[r2SCAN] AlSiP [R3m, No. 160]: static dielectric constant = 10.5
[r2SCAN] Rh₃Se₂ [C2/c, No. 15]: nearest neighbours (Rh–Se) = 2.35 Å
[GFN1-xTB (tight binding)] BP [P6₃/mmc, No. 194], +1.5% biaxial strain in the (0001) plane, other dimensions held (remark: doubtful): mean electron effective mass = 0.28 m_e; vs experiment: unstrained BP (zincblende, F-43m): electron mass = 0.67 m_e (300 K)
[r²SCAN+rVV10 with HSE06 band edges] Ge₂ON₂(110) on top of BaSiN₂(010): valence offset (film less substrate) = -3.44 eV, conduction offset (film less substrate) = -3.12 eV
[r2SCAN] Sn₃Si₇ [I4̄m2, No. 119]: density = 3.820 g/cm³, mean distance to the nearest neighbour = 2.471 Å, lattice constant a = 4.060 Å, lattice constant c = 29.15 Å, mean distance from the Sn site to its 4 nearest neighbours = 2.680 Å
[r2SCAN] Zr₅VFe₄ [P4/mmm, No. 123]: plasma frequency = 2.96 eV, rms Fermi velocity = 3.50 ×10⁵ m/s, resistivity times mean free path = 22.8 ×10⁻¹⁶ Ω m², lowest plasma frequency = 1.93 eV, highest plasma frequency = 3.35 eV, resistivity times mean free path along best axis = 18.2 ×10⁻¹⁶ Ω m²
[r²SCAN+U] Ba₂MnIrO₆ [Fm3̄m, No. 225]: mean phonon frequency = 265 cm-1, Debye temperature of the mean phonon frequency = 508 K, widest phonon gap = 111 cm-1, zero point energy = 49.2 meV/atom, isochoric specific heat at 298 K = 0.342 J/(g K)
[r2SCAN] SrNi₄GeP₂ [P4/mmm, No. 123]: elastic constant (C11) = 172 GPa, elastic constant (C12) = 73.2 GPa, elastic constant (C13) = 86.1 GPa, elastic constant (C33) = 118 GPa, elastic constant (C44) = 41.9 GPa, elastic constant (C66) = 14.0 GPa
[r²SCAN+rVV10 with HSE06 band edges] Pd(110) deposited on Bi₂S₃(100) (remark: this method failed a lab check: a barrier's change between two metals on one substrate): hole barrier = 1.42 eV
[r2SCAN] Ce₂NiN₂ [I4/mmm, No. 139]: interband ε2 (0.5 eV) = 59, interband ε2 (0.75 eV) = 28, interband ε2 (1 eV) = 12, interband ε2 (1.25 eV) = 7.3, interband ε2 (1.5 eV) = 8.8, interband ε2 (2 eV) = 19
[r2SCAN] NaSn₂ [C2/m, No. 12]: elastic constant (C44) = 13.2 GPa, elastic constant (C55) = 19.3 GPa, elastic constant (C66) = 11.4 GPa, elastic constant (C15) = -0.6 GPa, elastic constant (C25) = 0.3 GPa, elastic constant (C35) = 0.4 GPa
[r2SCAN] (512̄)-oriented CuBeGaSe₃ surface [Cm, No. 8], Se-terminated, with CuBeGaSe₂ beneath and, on the other side, CuBeGaSe₂-terminated, with Se beneath: mean surface energy = 0.46 J/m², mean tensile surface stress averaged over directions = 0.5 N/m
[r2SCAN] ZnScAlS₄ [Imma, No. 74], at 600 K: frequency below which heat is carried in 100 nm grains (50%) = 66 cm-1, frequency below which heat is carried in 100 nm grains (90%) = 183 cm-1
[HSE06] rutile MnF₂ [P4₂/mnm, No. 136], on the r2SCAN+D3 structure (remark: on the structure from r²SCAN+D3): electronic permittivity = 2.30; vs experiment: electronic permittivity = 2.25 (rutile, single crystal, along c, infrared reflectivity)
[r2SCAN] LaAu₂Ga₂ [P4/nmm, No. 129]: width of hyperbolic range = 0.00 eV, mean interband ε2 from 800 to 2500 nm = 33
[r²SCAN+U] AcCoF6 [C2/m]: Neel temperature = 12 K, mean field temperature = 17 K, Curie Weiss temperature = -18 K